Computed values

Measurements on unstrained AlAs (zinc blende, F-43m) find a highest zone-centre phonon of 363 cm⁻¹ (Raman). cubic AlAs (-2% biaxial strain in the (111) plane) was studied in DFT-PBEsol (remark: without LO-TO splitting), where its top optical phonon equals 367 cm-1.

Within DFT-PBEsol, trigonal Al3Pt2 [P-3m1] (remark: without LO-TO splitting) is found to have a top optical phonon of 357 cm-1.

hexagonal Zr3MoN4 [P-6m2] was studied in DFT-PBEsol (remark: without LO-TO splitting), where its top optical phonon equals 616 cm-1.

Within DFT (r2SCAN), monoclinic Cs2Y2Se3O13 [C2/c] (remark: without LO-TO splitting) is found to have a top optical phonon of 930 cm-1.

HgZn2S3 [P3m1] was studied in AM05 (remark: without LO-TO splitting), where its top optical phonon equals 331 cm-1.

Within DFT-PBEsol, tetragonal Ni2ScSi2 [I4/mmm] (remark: without LO-TO splitting) is found to have a top optical phonon of 474 cm-1.

Experiment gives unstrained InSe (P63/mmc) a highest zone-centre phonon of 227 cm⁻¹ (micro-Raman at room temperature). β-InSe (-1.5% biaxial strain in the (0001) plane) was studied in PET-OMAD-S+D3(BJ) (machine-learned potential) (remark: without LO-TO splitting), where its top optical phonon equals 237 cm-1.

LiYS2 [R-3m] was studied in DFT-PBEsol (remark: without LO-TO splitting), where its top optical phonon equals 309 cm-1.

cubic Hg2Ge [Fm-3m] was studied in DFT-PBEsol (remark: without LO-TO splitting), where its top optical phonon equals 89 cm-1.

rhombohedral AlGaN2 [R3m] was studied in CHGNet 0.3.0 (machine-learned potential) (remark: without LO-TO splitting), where its top optical phonon equals 645 cm-1.

In the lab, unstrained SnO2 (P42/mnm) shows a highest zone-centre phonon of 781 cm⁻¹ (Raman). rutile SnO2 [P42/mnm] (-0.5% uniaxial strain along [001]) was studied in PET-MAD-S 1.6 (machine-learned potential) (remark: without LO-TO splitting), where its top optical phonon equals 760 cm-1.

Within PET-OMat-S (machine-learned potential), ScInN2 [P4/mmm] (remark: without LO-TO splitting) is found to have a top optical phonon of 499 cm-1.

Experimentally, BP (F-43m) has a highest zone-centre phonon of 794 cm⁻¹ (zinc blende, 300 K, Raman scattering). Within DFT-PBE, zincblende BP [F-43m] (remark: without LO-TO splitting) is found to have a top optical phonon of 800 cm-1.

Within PET-OMAD-S (machine-learned potential), hcp Cu (-1% biaxial strain in the (0001) plane) (remark: without LO-TO splitting) is found to have a top optical phonon of 255 cm-1.

Within MACE-MPA-0 (machine-learned potential), rhombohedral HfSiC2 [R3m] (remark: without LO-TO splitting) is found to have a top optical phonon of 633 cm-1.

Within DFT (LDA), L21 InAg2Y (remark: without LO-TO splitting) is found to have a top optical phonon of 171 cm-1.